DFT results

Formula & Space group & Case & experiment & Functional & Remark & Result \\
\hline
rhombohedral Al₂MgLa₄ & R-3m & - & - & DFT (r2SCAN) & - & cell volume per atom 31.0 Å^3/atom \\
fluorite-type cobalt disilicide & - & - & Debye temperature = 520 K (calorimetric, low-temperature specific heat) & DFT (r2SCAN) & - & longitudinal elastic wave velocity 7.73 km s⁻¹; S-wave velocity VS 3.95 km s⁻¹; Debye temperature 564 K \\
monoclinic CuTm₂B₄O₁₀ & P2₁/c & - & - & r²SCAN+U & - & Cu site magnetic moment without 4f moments 0.71 Bohr magnetons \\
Ta2RhIrSn2 & Pm & - & - & hybrid DFT (HSE06) & - & calculated Eg^dir 1.58 eV; calculated Eg^SOC 1.52 eV; calculated lowest direct energy gap with spin–orbit effects 1.52 eV \\
chalcopyrite magnesium silicon arsenide & - & at p = 0.5 GPa & - & DFT (r2SCAN) & - & ε(0) 10.8 \\
tetragonal IrFe₇ & I4/mmm & - & - & r²SCAN with spin–orbit coupling & - & μ₀M_spin 2.37 T \\
tetragonal LaLi₂Si₂ & P4/mmm & - & - & hybrid DFT (HSE06) & - & calculated band gap 0.00 eV \\
cassiterite (tin dioxide) & - & N–F defect pair (N_O–F_O) & - & hybrid DFT (HSE06) & - & trap level Et − Ev (+/0) 1.89 eV; trap depth Ec − Et (+/0) 0.95 eV \\
monoclinic Pd₂Rh₃B₂ & C2/m & - & - & DFT (r2SCAN) & - & elastic constant C44 79.2 GPa; elastic constant C55 66.3 GPa; elastic constant C66 62.0 GPa \\
W₅Si₃(110) on an AlSb(110) substrate & - & - & - & r²SCAN+rVV10 & - & minimum atom–atom distance between film and substrate 2.40 angstrom; interface dipole Δ 0.25 eV \\
rhombohedral ordered In₁.₅Al₀.₅O₃ & R-3 & interstitial O (Oᵢ) & - & r²SCAN with HSE06 band edges & further charges may be stable & ZPL of the conduction-band-to-defect transition (initial charge state +1) 2.29 eV; lattice relaxation energy for electron capture by the +1 charge state 1.09 eV; mean phonon energy ħω for electron capture at q = +1 61 meV; lower limit on the Huang–Rhys factor for electron capture by a center of charge +1 17.8; classical barrier height Eb for radiationless electron capture at defect charge +1 0.33 eV; Eem (radiative e⁻ capture, initial charge +1) 1.20 eV \\
LuY7O12 & I212121 & - & - & DFT (r2SCAN) & signs depend on the cell's orientation & 52 component of the linear electro-optic tensor r -0.15 pm/V; 63 component of the linear electro-optic tensor r -0.09 pm/V; 41 component of the linear electro-optic tensor r -0.07 pm/V \\
Rb2BiInTe4 & I-42m & - & - & r²SCAN shifted to the HSE06 gap with spin–orbit coupling & - & long-wavelength refractive index 3.06; high-frequency dielectric constant 9.37; RI at 589 nm 3.47; long-wavelength refractive-index anisotropy 0.603; refractive-index anisotropy at 589 nm 1.271; direct absorption onset at α = 1 μm⁻¹ 1.35 eV \\
Ba2Mg12Si7 & P-3 & - & - & DFT (r2SCAN) & - & hole effective mass in the ab plane 1.8 m₀; m*h,∥c 0.30 m₀ \\
tetragonal CoCu₂Ba₂O₂Se₂ & I4/mmm & - & - & MS1 & doubtful: it includes the strain energy of another functional's geometry & formation energy per atom -1.35 eV per atom \\
monoclinic Cs₂PO₄ & P2₁/m & - & - & hybrid DFT (HSE06) & - & calculated Eg^dir 1.30 eV \\
tetragonal TaAg₂LiSe₄ & I-4 & - & - & DFT (PBEsol) & - & calculated band gap 1.02 eV \\
rhombohedral MnV₃Se₈ & R-3m & - & - & rev-vdW-DF2 & not the ground state & cell volume per atom 20.4 Å^3/atom \\
H5As3O10 & P-1 & - & - & r²SCAN+rVV10 & - & effective mass mn* for electrons 8° away from [1−1−1] 0.49 m₀; effective mass mn* for electrons 23° away from [101] 0.57 m₀; effective mass mn* for electrons 18° away from [110] 0.59 m₀ \\
L12 Pt₃Cr & Pm-3m & - & ordered moment = 2.22 μB (for Cr, 300 K, ordered alloy), ordered moment = 0.27 μB (Cu3Au (L1_2) type, for Pt, 298 K, antiparallel to Cr moment, neutron diffraction) & HSE06+D3 & - & m_spin(Cr) 3.28 Bohr magnetons; m_spin(Pt) 0.16 Bohr magnetons \\
orthorhombic ordered Cd₀.₅Zn₀.₅S & Pmc2₁ & - & - & DFT (r2SCAN) & - & mean coefficient of linear thermal expansion at 200 K 5.2 10⁻⁶/K; mean coefficient of linear thermal expansion at 300 K 6.3 10⁻⁶/K; mean coefficient of linear thermal expansion at 400 K 6.8 10⁻⁶/K; mean coefficient of linear thermal expansion at 500 K 7.0 10⁻⁶/K; mean coefficient of linear thermal expansion at 700 K 7.2 10⁻⁶/K; mean coefficient of linear thermal expansion at 1000 K 7.3 10⁻⁶/K \\
tetradymite-type Sb₂SeTe₂ & - & strained +4.5% in shear between [1-100] and [0001] & unstrained Sb2SeTe2 (R-3m): band gap = 0.34 eV (296 K, optical transmission) & evGW0@r²SCAN & - & calculated minimum direct band gap 0.302 eV \\
AgIn4GaSe8 & P-42m & - & - & r²SCAN+rVV10 & - & E(VB) − E(VB−1) 0.00 eV \\
hexagonal CrBeCe₃S₇ & P6₃ & - & - & DFT (r2SCAN) & - & saturation magnetisation μ_0M_s 0.13 T \\
triclinic K₂In₂B₂P₄O₁₈H₂ & P-1 & - & - & DFT (r2SCAN) & - & formation energy per atom -2.30 eV per atom \\
tetragonal AlGa₂BP₄ & I-42m & - & - & DFT (LDA) & - & cell volume per atom 17.3 Å^3/atom \\
trigonal Ca₂SrN₂ & P-3m1 & mobile electrons & - & r²SCAN with spin–orbit coupling & - & Seebeck coefficient (1e+18 cm⁻³ doping, 900 K) -747 uV/K; Seebeck coefficient (1e+19 cm⁻³ doping, 900 K) -550 uV/K; Seebeck coefficient (1e+20 cm⁻³ doping, 900 K) -357 uV/K; Seebeck coefficient (1e+21 cm⁻³ doping, 900 K) -182 uV/K \\
rhombohedral PuK₆O₆ & R-3 & - & - & DFT (r2SCAN) & - & E_hull 0.0 meV atom⁻¹; cohesive energy per atom 3.93 eV per atom; density ρ 3.92 g cm⁻³; E_form (SOC) -2.006 eV per atom \\
orthorhombic VTi₃C₂ & Imma & - & - & DFT (r2SCAN) & - & DOS at EF 0.49 per eV per atom \\
Cu2InAlS4 & I-42m & In on Cu's site & - & r²SCAN with HSE06 band edges & - & number of unpaired spins in charge state +2 0.00; number of unpaired spins in charge state +1 1; number of unpaired spins in charge state 0 0.00 \\
BiP5 & P21/m & - & - & DFT (r2SCAN) & - & 6s orbital population per Bi atom (occupied states) 1.9; occupied Bi 6s band centre relative to EF -11.22 eV; 6p orbital population per Bi atom (occupied states) 2.5; occupied Bi 6p band centre relative to EF -4.20 eV; 3p orbital population per P atom (occupied states) 3.4; occupied P 3p band centre relative to EF -4.58 eV \\
monoclinic ordered Hg₀.₂₅Zn₀.₇₅S & Cm & at p = 0.5 GPa & - & DFT (LDA) & - & calculated minimum direct band gap 1.334 eV \\